Computed values

Within r2SCAN+rVV10 shifted to the HSE06 gap, C14H12Br2CoO6 [C2/c, #15] is found to have an onset of direct absorption at 1 per μm of 3.11 eV, a computed onset above band gap of 0.23 eV, an onset of direct absorption at 10 per μm of 3.79 eV, a direct absorption at 589 nm of 0.00 per μm and an efficiency of an ideal solar cell 0.5 μm thick by direct absorption of 4.5 %.
Be35MnSe36 [Cm] was studied in r2SCAN meta-GGA, where its density equals 4.11 g/cm³, its energy above competing phases equals 89 meV/atom and its cohesive energy equals 4.00 eV/atom.
Within r2SCAN meta-GGA, anti-Th3P4-type La4Sb3 is found to have a superconducting temperature at other mu star (0.10) of 3.6 K and a superconducting temperature at other mu star (0.16) of 1.8 K.
Within r2SCAN+SOC, Ag4TiS4 (silver titanium sulfide) [I-42m, #121] is found to have a valence spin splitting of 4 meV and a conduction spin splitting of 0.00 meV.
the Hf-Co compound Hf3Co [Cmcm, #63] was studied in r2SCAN meta-GGA, where its shear modulus equals 40.3 GPa, its Young's modulus equals 108 GPa, its Poisson ratio equals 0.35, its density equals 12.9 g/cm³, its hydrostatic bulk modulus equals 117 GPa and its universal anisotropy index equals 1.3.
Within MACE-MPA-0 (machine-learned potential), the Mn-Pd-Co compound MnPd2Co3 [C2/m, #12] is found to have a volume of 13 Å³/atom.
A nitrogen-site vacancy in ZnGa2GeN4 [I-42m, #121] was studied in r2SCAN with HSE06 band edges, where its emission width at 300 K (hole capture at charge 0) equals 0.47 eV.
Within r2SCAN meta-GGA, K2VO2(PO4) [P21/c] is found to have a volume of 16 Å³/atom. In experiments on it, the volume is 16.20 Å³/atom (296 K, diffraction).
Within r2SCAN meta-GGA, CsZnAcF6 [Imma] is found to have an electrons per atom (filled shells, Cs 5p) of 5.9, a band centre from the valence band top (filled shells, Cs 5p) of -5.49 eV, an electrons per atom (filled shells, Zn 3d) of 10, a band centre from the valence band top (filled shells, Zn 3d) of -2.99 eV, an electrons per atom (filled shells, Ac 6d) of 0.8 and a band centre from the valence band top (filled shells, Ac 6d) of -3.19 eV.
Within GGA-PBEsol, WC-type NbN (at 5 GPa) is found to have a density of states within about 0.2 eV of the Fermi level of 0.124 states/eV per atom, a shear modulus (Hill average) of 237.2 GPa, a Young's modulus (Hill average) of 583.5 GPa, an elastic constant C11 of 634.0 GPa, an elastic constant C12 of 238.9 GPa and an elastic constant C13 of 164.7 GPa. As measured, NbN (hexagonal epsilon-NbN, P63/mmc) at ambient pressure has a shear modulus of 200.5 GPa (ceramic, 300 K, ultrasonic interferometry). As measured, NbN (ε, hexagonal, P63/mmc) at ambient pressure has a Young's modulus of 480 GPa.
Zr5SnSb2 (zirconium tin antimonide) [I4/mcm, #140] was studied in r2SCAN meta-GGA, where its unscreened plasma energy of free electrons equals 2.52 eV, its least unscreened plasma energy over polarisations equals 1.95 eV, its lowest plasmon equals 16.89 eV, its sunlight absorbed by an opaque piece equals 48 %, its daylight through a 10 nm film equals 31 % and its width of hyperbolic range equals 0.00 eV.
Within r2SCAN meta-GGA, Sr2Sc2O5 [C2/m] is found to have a mean electron effective mass of 0.80 m_e.
Ti2CoIr9 [P4/mmm] was studied in r2SCAN meta-GGA (remark: metallic, and in good metals electrons carry most of the heat), where its bulk over shear modulus equals 1.78, its longitudinal sound speed equals 5.49 km/s, its transverse sound speed equals 3.12 km/s, its mean sound speed equals 3.46 km/s, its Debye temperature equals 427 K and its minimum lattice thermal conductivity equals 1.1 W/(m K).
Within r2SCAN+U, KPuO4 (potassium plutonium oxide) [C2/c, #15] is found to have a formation energy of -2.3 eV/atom.
Within r2SCAN+U+rVV10, V2O5 (vanadium oxide) [Cm, #8] is found to have a density of 3.85 g/cm³. As measured, V2O5 (Pmmn) has a density of 3370 kg/m³ (298 K).
A (110)-oriented surface of Zr3PbC (zirconium lead carbide) [Pm-3m, #221] was studied in r2SCAN+rVV10, where its surface energy equals 1.8 J/m2.